Calculated properties

InAlN2 (No. 160), (0001)-plane biaxial strain: +1%; PBE0@PBE; calculated bandgap energy: 2.53 eV [experiment: Al0.5In0.5N (alloy, wurtzite, P63mc): optical gap 2.56 eV (film, sputtered on sapphire, degenerate n-type 10^20-10^21 cm-3, Burstein-Moss shifted)]
NaInS2 (No. 166); DFT-PBEsol; lattice parameter a: 3.800 angstrom; lattice parameter c: 19.89 angstrom; calculated density: 4.045 g/cm³; average nearest-neighbor distance: 2.694 angstrom [experiment: a = 3.803, c = 19.89 Å (powder, X-ray diffraction)]
Na (P63/mmc); DFT-r2SCAN; D(E) averaged from about 0.2 eV below to about 0.2 eV above E_F: 0.454 states/eV per atom; average v_F: 10.96 10⁵ m/s; G_VRH: 2.92 GPa; Young's modulus (Voigt–Reuss–Hill average): 7.77 GPa; C11: 12.59 GPa; C12: 7.75 GPa [experiment: Na (Im-3m): shear modulus 1.7 GPa (295 K, acoustic); Na (bcc, Im-3m): Young's modulus 6.8 GPa]
SiS2-type BeBr2; diffusion Monte Carlo on cohesion (with LDA's fixed nodes); DMC atomization energy per atom: 3.30 eV/atom [experiment: cohesive energy 3.181 eV per atom]
MgCdS2 (No. 156), +3% strain applied along the [0001] axis; GW (G0W0@PBE); calculated minimum direct band gap: 3.054 eV
PmTaO4 (No. 13); DFT-r2SCAN (remark: without LO-TO splitting); highest-frequency Γ mode without LO–TO splitting: 808 1/cm
TiMoCu2 (P-6m2); WC; calculated bandgap energy: 0.00 eV
Li3MoCl6 (Cm); r²SCAN+D4; calculated density: 2.72 g/cm³; E_compound − E_competing phases: 50 meV atom⁻¹
NiIr2Zn (No. 123); DFT-r2SCAN (remark: the magnetic order is undecided); maximum magnetic moment on an individual atom: 0.79 μB; volume magnetization μ_0M: 0.33 T; magnitude of the spin polarisation P at the Fermi energy: 5 %; energetic preference for ferromagnetism over the lowest-lying alternative ordering: 1.9 meV per magnetic atom
AcTeBr (No. 14); DFT-r2SCAN; net magnetic moment μ: 0.00 μB per atom
Sc3Ni2Cu5Zn4 (No. 166); DFT-r2SCAN; calculated density: 7.11 g/cm³; cohesive energy of the solid: 3.60 eV/atom; DOS at the Fermi level: 0.40 per eV per atom
ε-TaN (No. 189), 9 GPa; SevenNet-l3i5 (machine-learned potential); average volume per atom: 11.2 Å3/atom [experiment: TaN (P-62m) at ambient pressure: volume 11.34 Å³/atom (diffraction)]
1T-TiSe2 (P-3m1); r²SCAN+rVV10; average volume per atom: 22.1 Å3/atom [experiment: volume 21.80 Å³/atom (diffraction)]
kyanite-type Al2GeO5; DFT-r2SCAN; net magnetic moment μ: 0.00 μB per atom
LaMo2B2 (I4/mmm); DFT-PBEsol (remark: without LO-TO splitting); highest-frequency Γ mode without LO–TO splitting: 486 1/cm
Ag2ZnBr3Cl (No. 31); TASK; calculated E_g^dir − E_g (TASK): 0.00 eV
K2CrCl4 (No. 64); DFT-PBE; net magnetic moment μ: 0.57 μB per atom
ZrSe2, atomically thin sheet; DFT-PBE; lowest ω_opt(Γ) (< 0 if imaginary): 94.38 1/cm
beta-BaCu2S2; r²SCAN, Reuss's bound at 300 K; r2SCAN Reuss-averaged bulk modulus at 300 K: 65.8 GPa
K2Pd(CN)4 (P21/c); DFT-HSE06; high-frequency relative permittivity: 2.24; lowest optical phonon frequency at Γ: 25 1/cm; highest optical phonon frequency for q → 0 including the nonanalytic term: 2263 1/cm
L10 NiCu; DFT-r2SCAN; average v_F: 3.149 10⁵ m/s
rock-salt PbSe (No. 225); DFT-HSE06; calculated bandgap energy: 0.91 eV [experiment: band gap 0.28 eV (direct)]
CrSBr (No. 59); DFT-HSE06; calculated direct gap E_g^dir: 1.78 eV [experiment: optical gap 1.34 eV (295 K, exciton resonance from polarised reflectance)]
MgZn3S4 (No. 215); an independent-particle absorption spectrum (r²SCAN, shifted to HSE06's gap); optical anisotropy Δn (589 nm): 0.000; n at 589 nm: 2.28; calculated energy of the absorption threshold above the fundamental gap: 0.02 eV